tetragonal Fe2B (I4/mcm): calculated and measured properties

Lattice constant c: calculated: RPBE 4.273 Å; r2SCAN+D3 4.218 Å; HSE06+D3 4.265 Å; revPBE 4.263 Å; PBE0 4.305 Å; optB86b-vdW 4.204 Å; BEEF-vdW 4.258 Å; B3LYP 4.362 Å; hybrid DFT (HSE06) 4.238 Å; r2SCAN+D4 4.223 Å; DFT (r2SCAN) 4.236 Å; DFT-PBEsol 4.179 Å; DFT-PBE 4.231 Å; DFT (LDA) 4.066 Å | lab: 4.24 Å (CuAl2 type (C16)); 4.249 Å (tetragonal I4/mcm, 0 K); 4.25 Å (CuAl2 type)
Volume: calculated: DFT (r2SCAN) 9.15 Å³/atom; SevenNet-l3i5 (machine-learned potential) 9.025 Å³/atom; vdW-DF3-opt2 8.8 Å³/atom; B3LYP 9.6 Å³/atom; hybrid DFT (HSE06) 9.541 Å³/atom; r2SCAN+D4 9.06 Å³/atom; HSE06+D3 9.11 Å³/atom; MS2 8.96 Å³/atom; BEEF-vdW 9.16 Å³/atom; RPBE 9.25 Å³/atom; DFT-PBE 8.99 Å³/atom; PBE0 9.36 Å³/atom; DFT-PBEsol 8.617 Å³/atom; revTPSS 8.75 Å³/atom | lab: 9.24 Å³/atom (diffraction)
Net moment: calculated: RPBE 1.31 μB/atom; MS2 1.387 μB/atom; AM05 1.057 μB/atom; DFT (r2SCAN) 1.547 μB/atom; vdW-DF-cx 1.16 μB/atom; SOGGA 1.088 μB/atom; DFT-PBE 1.22 μB/atom; hybrid DFT (HSE06) 1.807 μB/atom; PBE0 1.667 μB/atom; HISS 1.731 μB/atom; DFT (LDA) 1.043 μB/atom; HSEsol 1.69 μB/atom; DFT-PBEsol 1.121 μB/atom; HSE06+D3 1.66 μB/atom | lab: 1.27 μB/atom (at a low temperature, by magnetometry, on a single crystal); 1.28 μB (saturation moment per atom, Al2Cu type, bulk magnetic measurements)
Resistivity at 300 K: calculated: DFT-PBEsol 17 μΩ cm; phonons alone in PBEsol, with the spins held in order, at 300 K 16.53 μΩ cm | lab: 38 μΩ cm (293 K)